Crystal; Symmetry; Method; Compression modulus [GPa]; experiment
Er6Zn23Ge; Fm-3m; r2SCAN meta-GGA; 88; -
Mg3Pd4In2; R-3m; r²SCAN+rVV10; 102; -
CaMgAu2Si; I-4m2; GGA-PBEsol; 81; -
Fe3Sn4; C2/m; PET-OMat-S (machine-learned potential); 83; -
CsCuO; I4/mmm; r²SCAN+U; 28; -
chalcopyrite CuBS2; -; PET-OMAD-S (machine-learned potential); 122; -
SrCaNBr; R-3m; GGA-PBEsol; 55; -
Be2GeSiN4; Pc; r2SCAN meta-GGA; 222; -
TiNi6Cu; P4/mmm; r2SCAN meta-GGA; 208; -
Ba3YFe2O9; P-3m1; r²SCAN+U; 129; -
Nb6CoAs2; P-62m; r2SCAN meta-GGA; 198; -
NiRhGe2; Pmc21; r2SCAN meta-GGA; 162; -
Ba5AgAu4; P4/mmm; r2SCAN meta-GGA; 34; -
rock-salt terbium mononitride; -; RPBE; 148; bulk modulus = 176 GPa (high-pressure X-ray powder diffraction to 43 GPa)
Cd2SnSiAs4; I-4; r²SCAN+rVV10; 64; -
Tl5Se2Cl; P4/ncc; r²SCAN+rVV10; 26; -